Calculated properties

| formula | symmetry | case | functional | V/N [Å³ per atom] | observed |
|---|---|---|---|---|---|
| FeAl$_{3}$N$_{4}$ | P6$_{3}$mc | - | r2SCAN | 10.7 | - |
| Sr$_{2}$CaTi$_{3}$O$_{9}$ | Pm | - | r2SCAN | 11.7 | - |
| Ca$_{4}$As$_{2}$Se | Fd$\bar{3}$m | - | r2SCAN+rVV10 | 32.4 | - |
| Sn2SeTe | Pmm2 | - | SCAN | 30.2 | - |
| Pd$_{4}$Te$_{3}$Br$_{4}$ | P$\bar{1}$ | - | r2SCAN+rVV10 | 26.9 | - |
| Y$_{2}$MnIr$_{4}$P$_{3}$ | P$\bar{4}$m2 | - | r2SCAN | 16.2 | - |
| Mo3WTe8 | Imm2 | - | rev-vdW-DF2 | 25.4 | - |
| magnesium metagermanate (MgGeO$_{3}$) | R3 | R3 order with 62% unlike pairs | PBEsol | 9.8 | MgGeO3 (C2/c): volume = 10.88 Å³/atom (293 K, diffraction) |
| lithium rhodate(IV) (Li$_{2}$RhO$_{3}$) | C2/m | - | r2SCAN | 8.8 | - |
| cesium chromate (Cs$_{2}$CrO$_{4}$) | Cmc2$_{1}$ | - | r2SCAN | 21.6 | Cs2CrO4 (Pnma): volume = 20.71 Å³/atom (diffraction) |
| Co$_{2}$TaAl | P4/mmm | - | r2SCAN | 13.2 | - |
| Y$_{4}$As$_{3}$S | I4/mmm | - | r2SCAN | 23.8 | - |
| MgHg$_{2}$Zn$_{2}$Se$_{5}$ | I$\bar{4}$m2 | - | r2SCAN | 26.0 | - |
| ScAuTe2 | R-3m | - | r2SCAN | 32.8 | - |
| Nb5Si3 | I4/mcm | - | r2SCAN | 16.1 | volume = 16.03 Å³/atom (diffraction) |
| V2NbMoSi4 | Pmm2 | - | HISS | 13.8 | - |